First-principles data

* orthorhombic AuAgCa<sub>2</sub>O<sub>4</sub> (space group Cmce): r2SCAN meta-GGA magnetic moment 0.00 μB/atom
* tetragonal SnGa<sub>2</sub>Ni<sub>9</sub> (space group P4/mmm): r2SCAN meta-GGA magnetic moment 0.18 μB/atom
* C4H17MnN3O10S (space group P-1): r²SCAN+U+rVV10 magnetic moment 0.14 μB/atom
* hexagonal AuEuSb (space group P6<sub>3</sub>/mmc): revPBE magnetic moment 2.33 μB/atom [observed: saturation moment per atom 2.28 μB (single crystal, in a saturating field, along c, Isothermal magnetization at 2 K)]
* ScNiRuSn (space group F-43m): r2SCAN meta-GGA magnetic moment 0.25 μB/atom
* Fe5GaAl4 (space group P4/mmm), (110) surface, 8.1 Å film: DFT (PBEsol) magnetic moment 0.68 μB/atom
* Li₂Mn(CO₃)(SO₄) (space group P2₁/m, No. 11): r²SCAN+U magnetic moment 0.00 μB/atom
* triclinic C<sub>24</sub>H<sub>24</sub>Cu<sub>2</sub>N<sub>6</sub>O<sub>12</sub> (space group P-1): r²SCAN+rVV10 magnetic moment 0.00 μB/atom
* trigonal Bi<sub>2</sub>Ge<sub>4</sub>Se<sub>7</sub> (space group P-3): r²SCAN+D4 magnetic moment 0.00 μB/atom
* monoclinic Bi<sub>2</sub>Ba<sub>6</sub>AsSe (space group P2<sub>1</sub>/c): r²SCAN+rVV10 magnetic moment 0.10 μB/atom
* KMoAs (space group P63/m): r2SCAN meta-GGA magnetic moment 0.00 μB/atom
* trippkeite (copper(II) metaarsenite): LAK magnetic moment 0.14 μB/atom [observed: saturation moment per atom 0.15 μB (tetragonal trippkeite (schafarzikite type), 1.85 K, SQUID magnetization)]
* cubic In<sub>6</sub>CdSb<sub>4</sub>Se<sub>4</sub> (space group F-43m): r²SCAN+rVV10 magnetic moment 0.00 μB/atom
* Ti3Mo18Re6Se32 (space group R3): DFT (PBEsol) magnetic moment 0.03 μB/atom
* Fe2Co2Pt5Au3 (space group Cm): HSE06 hybrid DFT magnetic moment 1.15 μB/atom
* rhombohedral Zn<sub>4</sub>Co<sub>2</sub>Mn (space group R-3m): WC magnetic moment 0.62 μB/atom